According to hybrid DFT (HSE06), AuBS<sub>2</sub> in P2<sub>1</sub> (same cell size and shape as AgBS<sub>2</sub>) has a computed band gap of 1.54 eV.
According to hybrid DFT (HSE06), CrI<sub>6</sub>U in C2/m has a computed band gap of 1.58 eV.
According to DFT (r2SCAN), NiGaGe2O6 in R3 (on the lattice of NiGaPb2O6) has a computed band gap of 0.00 eV.
At the DFT (LDA) level, AlGeTe in R-3m shows a computed band gap of 0.45 eV.
At the hybrid DFT (HSE06) level, AuGaSe<sub>2</sub> in P4<sub>2</sub>/m shows a computed band gap of 3.13 eV.
According to MS-B86bl, GaInO<sub>3</sub> in Cmc2<sub>1</sub> (uniaxially strained by +1.5% along [100], zero transverse strain) has a computed band gap of 1.88 eV. As measured, unstrained GaInO3 (β-Ga2O3 type, C2/m) has a band gap of 3.3 eV (approximate).
At the hybrid DFT (HSE06) level, wurtzite indium(III) antimonide (under +3% shear between [0001] and [1-100]) (remark: doubtful: the gap is so narrow that the bands may be crossed or inverted) shows a computed band gap of 0.12 eV. Experiment gives unstrained InSb (F-43m) a band gap of 0.16 eV.
According to DFT (LDA), the (10-10) surface of Nb<sub>2</sub>Ni<sub>3</sub>Si Laves phase (film thickness 8.3 Å) has a computed band gap of 0.00 eV.
At the DD-r2SCANH with spin-orbit coupling level, GeMg<sub>2</sub>P<sub>4</sub>Sn in I-4 shows a computed band gap of 2.45 eV.
At the DFT (r2SCAN) level, Pd6In2BiSb in P-6m2 (on the lattice of Ni6In2BiSb) shows a computed band gap of 0.00 eV.
At the hybrid DFT (HSE06) level, Li<sub>5</sub>P<sub>3</sub>Si in Cc shows a computed band gap of 2.01 eV.
According to hybrid DFT (HSE06), F<sub>6</sub>MgPb in R-3 has a computed band gap of 5.44 eV.
According to DFT (r2SCAN), MoO<sub>16</sub>Si<sub>4</sub>Zr<sub>3</sub> in P-4m2 (ISPIN = 1) has a computed band gap of 0.50 eV.
At the hybrid DFT (HSE06) level, Cl<sub>6</sub>HgIn<sub>2</sub>Np in R3 shows a computed band gap of 2.05 eV.
According to hybrid DFT (HSE06), Cu<sub>2</sub>MgSeSiTe<sub>3</sub> in Cm ((001)-plane biaxial strain: +1.5%) has a computed band gap of 1.60 eV.
At the hybrid DFT (HSE06) level, LaN<sub>4</sub>Nb<sub>2</sub>Ni in Cmcm shows a computed band gap of 0.00 eV.